{"formula": "Cs2LiCo(CN)6", "sg": "Fm-3m", "xc": "r²SCAN+rVV10", "ρ [g/cm³]": 2.90, "formation energy with respect to competing phases [meV per atom]": 54, "atomisation energy per atom [eV per atom]": 5.47}
{"formula": "MnNiBe2", "sg": "F-43m", "xc": "DFT-r2SCAN", "volume [Å3/atom]": 9.8}
{"formula": "LaTiO3", "sg": "R-3c", "xc": "r²SCAN+U", "shear modulus μ [GPa]": 69, "tensile modulus [GPa]": 184}
{"formula": "rutile tin dioxide", "sg": "P4₂/mnm", "case": "under biaxial strain of +3% in the (001) plane", "experiment": "unstrained SnO2 (rutile, P42/mnm): highest zone-centre phonon 777 cm⁻¹ (single crystal, B2g mode)", "xc": "DFT-PBEsol", "remark": "without LO-TO splitting", "highest Γ-point phonon frequency [cm-1]": 683}
{"formula": "hexagonal Sn1 Zr3", "sg": "P6₃/mmc", "xc": "a learned potential, which relaxed it where DFT didn't", "V (MLIP-relaxed) [Å3/atom]": 21.83, "formation energy after relaxation with a machine-learned potential only [eV per atom]": -0.420, "MLIP E_hull (MLIP-relaxed structure) [meV per atom]": 29}
{"formula": "tetragonal potassium hexabromorhenate", "sg": "I4/m", "xc": "r²SCAN+rVV10", "magnetic moment per atom [μ_B/atom]": 0.00}
{"formula": "tetragonal Au1 Li5 O4", "sg": "I4̄", "xc": "DFT-r2SCAN", "heat of formation [eV per atom]": -1.61}
{"formula": "Ge:Ga (N_Ga = 10^19.75 cm⁻³, T_growth = 700 °C)", "xc": "VASP (PBEsol with hybrid band edges)", "log₁₀ of the free-hole density nh in cm⁻³": 19.75, "base-10 logarithm of the equilibrium solubility in cm⁻³": 20.49, "dopant supersaturation [eV]": -0.416}
{"formula": "tetrarooseveltite (bismuth arsenate)", "xc": "DFT-HSE06", "theoretical band gap Eg [eV]": 4.38}
{"formula": "orthorhombic F4 K1 W1", "sg": "Immm", "xc": "DFT-r2SCAN", "ρ [g/cm³]": 5.10, "atomisation energy per atom [eV per atom]": 4.70}
{"formula": "rhombohedral Sb1 Sc1 Se2 Te1", "sg": "R3m", "case": "atomically thin sheet, N = 3 layers", "xc": "PET-OMat-S+D3(BJ) (machine-learned potential)", "cleaving energy [J m⁻²]": 0.51}
{"formula": "karrooite (MgTi2O5)", "sg": "Cmcm", "experiment": "density 3.58 g/cm³", "xc": "DFT-r2SCAN", "ρ [g/cm³]": 3.66, "formation energy with respect to competing phases [meV per atom]": -2, "atomisation energy per atom [eV per atom]": 6.44}
{"formula": "orthorhombic Ca1 Cl2 Cs1 I1", "sg": "Cmcm", "xc": "r²SCAN+rVV10", "volume [Å3/atom]": 34.5}
{"formula": "trigonal Ta6 Zn17", "sg": "P3̄m1", "xc": "DFT-r2SCAN", "magnetic moment per atom [μ_B/atom]": 0.00}
{"formula": "L12 NbIr₃", "experiment": "density 18.8 g/cm³ (L12), a = 3.89 Å (diffraction)", "xc": "DFT-PBEsol", "ρ [g/cm³]": 19.04, "mean NN distance [Å]": 2.743, "lattice parameter along the a axis [Å]": 3.880, "average nearest-neighbor distance at the 12-coordinate Nb site [Å]": 2.743}
{"formula": "orthorhombic La3 Ru1", "sg": "Pnma", "case": "(010) facet", "xc": "DFT-PBE", "surface energy [J m⁻²]": 0.68}
{"formula": "tetragonal Au1 Ge1 Pt4 Sc1", "sg": "P4/mmm", "xc": "DFT-r2SCAN", "ρ [g/cm³]": 15.82, "formation energy with respect to competing phases [meV per atom]": 14, "atomisation energy per atom [eV per atom]": 5.64, "DOS at the Fermi level [per eV per atom]": 0.22}
{"formula": "orthorhombic In2 La1", "sg": "Imma", "xc": "PBEsol with the coupling to phonons", "electronic specific heat coefficient γ [mJ/(mol K²)]": 8.29}
{"formula": "Sc3SnB5", "sg": "P-6m2", "xc": "DFT-PBE", "theoretical band gap Eg [eV]": 0.00}
{"formula": "impurity atom of carbon in the Al₆Ga₃₀N₃₆ lattice", "xc": "HSE06 with charge correction, and PBE+U band edges corrected to HSE06", "Et − Ev [eV]": 1.080, "EPL [eV]": 2.10}
{"formula": "orthorhombic Bi1 O6 P1 Pb2", "sg": "Cmc2₁", "xc": "DFT-HSE06", "theoretical band gap Eg [eV]": 4.03}
{"formula": "TaRuNiAl", "sg": "P4mm", "xc": "DFT-PBEsol", "heat of formation [eV per atom]": -0.45}
{"formula": "SbSeBr", "sg": "Pnma", "xc": "r²SCAN+D4", "closest approach in energy of the top valence band to the next lower band around the VBM [eV]": 0.29, "minimum eigenvalue of the hole effective-mass tensor [m0]": 0.76, "effective hole mass mh* along the direction of largest mass [m0]": 1.43, "splitting between the top two valence bands at the VBM [eV]": 0.46}
{"formula": "1144-type CsSrFe₄As₄", "xc": "DFT-r2SCAN", "volume [Å3/atom]": 22.1}